Simulation summary

When Cs₃ScCl₆ (No. 14) is calculated with r2SCAN+rVV10, the calculated band gap is 4.6 eV.
When löllingite (iron diarsenide) (ε_[100] = +1.5%, uniaxial) is calculated with GGA-PBEsol, the volume is 15 Å³ per atom. When unstrained FeAs2 (Pnnm) is measured, the volume is 15.19 Å³/atom (diffraction).